Compound, Symmetry, System, Functional, Remark, Result, experimental value
hexagonal Rb3Al2H9, P63/mmc, -, HSE06, -, calculated direct gap Eg^dir 4.42 eV; calculated band gap with SOC 4.19 eV, -
monoclinic Ga4V2O9, C2/m, "temperature: 300, mass of: V, mass: 10.0", "Boltzmann equation in r²SCAN, with V's mass set to 10", without scattering by spins, r2SCAN lattice thermal conductivity κ_lat in the b direction at 300 K from the Boltzmann transport equation with one element's mass altered 15.94 W/(m K); c-axis lattice thermal conductivity at 300 K from the Boltzmann transport equation in r2SCAN with the atomic mass of one element altered 12.32 W/(m K), -
SrMgGa2Al, I-4m2, -, r2SCAN, -, Fermi-level DOS projected onto Sr 4d orbitals (per eV per Sr atom) 0.27; Fermi-level DOS projected onto Ga 4s orbitals (per eV per Ga atom) 0.022; Fermi-level DOS projected onto Ga 4p orbitals (per eV per Ga atom) 0.32; Fermi-level DOS projected onto Al 3p orbitals (per eV per Al atom) 0.13, -
triclinic Y2Ge2O7, P-1, -, r2SCAN, -, cell volume per atom 12.8 Å³ per atom, Y2Ge2O7 (P41212): volume 13.02 Å³/atom (diffraction)
tetragonal Ag2BeSiS4, I-4, P replacing S (PS), "the study of a defect (r²SCAN, along one configuration coordinate)", -, RT width of the acceptor PL band 0.28 eV; defect Huang-Rhys factor S 4.3, -
orthorhombic Mg6NiCu5, Immm, -, r2SCAN, -, σ_abs/V for a small spherical nanoparticle in water at λ = 400–700 nm 14 μm²/μm³; σ_abs/V for a small spherical nanoparticle in water at λ = 700–1350 nm 3.3 μm²/μm³, -
Sc2AuSe, Cmcm, -, r2SCAN, -, resistivity–mean free path product along the worst axis 100 ×10⁻¹⁶ Ω m², -
GeS bilayer, -, -, r²SCAN+rVV10, this method failed a lab check: normal stiffness, interfacial normal stiffness 81.6 GPa/nm, -
orthorhombic Cs2CoVSe4, Fddd, -, r²SCAN+rVV10, -, main component Vzz of the EFG tensor at Cs -1.83 ×10²¹ V/m²; asymmetry parameter of the electric field gradient at Cs 0.67; magnitude of the Cs quadrupole coupling constant 0.151 MHz; position of the highest-frequency peak in the cesium NQR spectrum 0.031 MHz; main component Vzz of the EFG tensor at Co 7.29 ×10²¹ V/m²; asymmetry parameter of the electric field gradient at Co 0.29, -
rhombohedral Ba3Pd7B2, R-3m, -, r2SCAN, -, ε′(633 nm) 3.7; imaginary relative permittivity (2nk) at 633 nm 15, -
orthorhombic LiO2, Pbca, -, r2SCAN, -, CBM effective mass 8.80 m_e, -
tetragonal Ti2MnNi2CoAl2, P-4m2, using the Ti2MnRh2CoAl2 cell parameters, HISS, -, electronic DOS in a window of about ±0.2 eV centered on the Fermi energy 0.344 states/eV per atom, -
a-Hf-La-Ba-O (cation ratio Hf:La:Ba = 77:18:5), -, -, r²SCAN+rVV10, a learned potential made the glass, electronic contribution to the dielectric constant 4.18; static permittivity εs 20.0, -
rhombohedral KLaSeTe, R3m, -, PBEsol, -, hole eff. mass (directional harmonic avg.) 0.547 m_e; arithmetic mean of the Voigt and Reuss shear moduli 17.76 GPa; Young's modulus (Voigt–Reuss–Hill average) 44.59 GPa; C11 60.68 GPa; C12 18.36 GPa, -
orthorhombic Ba2PdF6, Cmce, negative charge carriers (e⁻), r²SCAN+SOC, "The electrons are so heavy that they may hop rather than move in bands, which the calculation assumes", 300 K Seebeck coefficient when doped to 1e+18 carriers per cubic centimeter -796 uV/K; 300 K Seebeck coefficient when doped to 1e+19 carriers per cubic centimeter -598 uV/K; 300 K Seebeck coefficient when doped to 1e+20 carriers per cubic centimeter -399 uV/K; 300 K Seebeck coefficient when doped to 1e+21 carriers per cubic centimeter -196 uV/K, -
monoclinic CrTcF6, C2/m, -, r²SCAN+U, -, depth of the other spin channel's band edge below the valence band maximum 1.12 eV; energy of the other spin channel's band edge above the conduction band minimum 0.97 eV, -